an estimate of Ce³⁺'s light (r²SCAN+U ΔSCF and a learned potential's force constants) run on YAlBr6 (space group P-1) finished: estimated Stokes shift of Ce³⁺ = 0.09 eV, estimated width of each of Ce³⁺'s two emission bands at 300 K = 113 meV
an estimate of Ce³⁺'s light (PBEsol ΔSCF and a learned potential's force constants) run on Gd3GaO6 (space group Cmc2_1) finished: estimated Stokes shift of Ce³⁺ = 0.36 eV, estimated width of each of Ce³⁺'s two emission bands at 300 K = 246 meV
an estimate of Ce³⁺'s light (r²SCAN+U ΔSCF and a learned potential's force constants) run on CaMgMo2O8 (space group C2/m) finished: estimated Stokes shift of Ce³⁺ = 0.93 eV, estimated width of each of Ce³⁺'s two emission bands at 300 K = 421 meV
an estimate of Ce³⁺'s light (r²SCAN+U ΔSCF and a learned potential's force constants) run on Li3LuBr6 (space group C2) finished: estimated Stokes shift of Ce³⁺ = 0.10 eV, estimated width of each of Ce³⁺'s two emission bands at 300 K = 120 meV